Computed values

* NH4Co(HCO2)Cl2 in C2/c: r2SCAN+U+rVV10 vibrational free energy F_vib at T = 50 K 178 meV per atom, vibrational free energy F_vib at T = 100 K 177 meV per atom, vibrational free energy F_vib at T = 200 K 167 meV per atom, vibrational free energy F_vib at T = 298 K 152 meV per atom, vibrational free energy F_vib at T = 600 K 79 meV per atom, vibrational free energy F_vib at T = 1000 K -58 meV per atom
* PrFeO3 in Pnma: r2SCAN+U volume per atom 12.1 Å^3/atom; vs measured: volume = 11.90 Å³/atom (diffraction)
* monoclinic HfO2 in P21/c: r2SCAN shifted to the HSE06 gap photon energy hν at the 1 per micron onset of direct absorption 5.78 eV, computed excess of the optical onset over the energy gap 0.09 eV, photon energy hν at the 10 per micron onset of direct absorption 6.55 eV, 589 nm absorption coefficient due to k-conserving transitions 0.00 per μm, η_max of an ideal 0.5 μm thick solar cell (direct transitions only) 0.0 %
* Sr2ZrO4 in Pbam, Zr on Sr's site, in the growth that favours it most: r2SCAN with HSE06 band edges (remark: further charges may be stable) formation energy with the Fermi level at midgap -1.92 eV
* antiperovskite Co3MgC in Pm-3m: WC net spin moment 0.17 μ_B/atom
* Au3Pd3Fe2 in Pmmm: r2SCAN iron 3d density of states at the Fermi energy per eV per iron atom 0.76, palladium 4d density of states at the Fermi energy per eV per palladium atom 0.16, gold 5d density of states at the Fermi energy per eV per gold atom 0.063
* SnIrCa in P4/nmm, at 3 gigapascals: HSE06 lowest zone-center optical phonon frequency (negative if imaginary) 95.81 cm-1
* Fe3Te4 in Fd-3m: r2SCAN maximum local magnetic moment 3.20 Bohr magnetons, saturation magnetisation μ_0M_s 0.21 T, abs(P(E_F)) 41 %, energy advantage of parallel spin alignment over the best alternative arrangement -198 meV per magnetic atom
* LaCo2Ru in R-3m: r2SCAN unscreened Drude plasma frequency ħω_p 2.78 eV, minimum unscreened plasma energy over polarizations 1.45 eV, lowest plasmon excitation energy 9.41 eV, percentage of solar radiation absorbed by an opaque slab 42 %, fraction of daylight transmitted by a 10-nm-thick film 16 %, energy width ΔE of the hyperbolic window 0.00 eV
* Sr2Rh2ZnGa in Ibam: r2SCAN volume-specific absorption cross-section σ_abs/V of a small sphere in H₂O (400–700 nm) 21 μm²/μm³, volume-specific absorption cross-section σ_abs/V of a small sphere in H₂O (700–1350 nm) 5.1 μm²/μm³
* MoYN3 in C2/c: r2SCAN shifted to the HSE06 gap photon energy hν at the 1 per micron onset of direct absorption 3.22 eV, computed excess of the optical onset over the energy gap 0.24 eV, photon energy hν at the 10 per micron onset of direct absorption 3.33 eV, 589 nm absorption coefficient due to k-conserving transitions 0.00 per μm, η_max of an ideal 0.5 μm thick solar cell (direct transitions only) 2.5 %
* Ba4HF24P3 in P-1: r2SCAN energy separation between the two highest valence bands 0.00 eV
* AuY2Se in Cmcm: r2SCAN CIE L* 73, a* value -2, b* 25, colour coordinate C* (CIELAB) 25
* ZnMgS2 in Pna2_1: r2SCAN volume per atom 21.1 Å^3/atom
* MnNa2Cl4 in Pbam: r2SCAN+U vibrational free energy F_vib at T = 50 K 27 meV per atom, vibrational free energy F_vib at T = 100 K 23 meV per atom, vibrational free energy F_vib at T = 200 K 2 meV per atom, vibrational free energy F_vib at T = 298 K -30 meV per atom, vibrational free energy F_vib at T = 600 K -172 meV per atom, vibrational free energy F_vib at T = 1000 K -420 meV per atom
* CdCr2SeS3 in Imm2: HSE06 formation energy -0.96 eV per atom
* β-Ga1.75Al0.25O3/β-Ga1.25Al0.75O3 interface grown on β-Ga1.25Al0.75O3(001): a dielectric-dependent hybrid with spin–orbit coupling (remark: this method failed a lab check: barrier for holes) band offset VBM(first layer) − VBM(second layer) 0.058 eV
* lanthanum calcium oxyborate in Cm, antisite Ca on the La sublattice (Ca_La): r2SCAN with HSE06 band edges (remark: further charges may be stable) zero-phonon line (ZPL) for electron capture at q = 0 4.71 eV, relaxation energy for electron capture in charge state 0 1.29 eV, ⟨ħω⟩ (e⁻ capture, initial q = 0) 78 meV, Huang–Rhys factor (lower bound) for electron capture in the 0 charge state 16.7, classical NMP barrier (e⁻ capture, initial charge state 0) 2.25 eV, emission maximum assuming radiative electron capture by a center of charge 0 3.41 eV
* UBa3N4 in Fmm2: r2SCAN (remark: without LO-TO splitting) maximum zone-center phonon frequency (no LO-TO splitting) 648 cm-1
* BiCdS2Br in C2/m, at 300 K: r2SCAN 50% quantile of the κ_L-weighted phonon frequency distribution 33 cm-1, 90% quantile of the κ_L-weighted phonon frequency distribution 125 cm-1
* germanium diselenide in I-42d, under biaxial strain of -1% in the (110) plane: PBEsol volume per atom 26.6 Å^3/atom
* theta-alumina in C2/m, non-spin-polarized: r2SCAN volume per atom 9.4 Å^3/atom; vs measured: Al2O3 (C2/m): volume = 9.37 Å³/atom (diffraction)
* Bi2TeS2 in R3m: r2SCAN+rVV10 root-mean-square displacement of Bi along one axis at 298 K 0.114 angstrom, root-mean-square displacement of Te along one axis at 298 K 0.109 angstrom, root-mean-square displacement of S along one axis at 298 K 0.116 angstrom
* AlSiAsS in P3m1: r2SCAN refractive index for light polarized perpendicular to the c axis 2.836, refractive index for polarisation parallel to the c-axis 2.268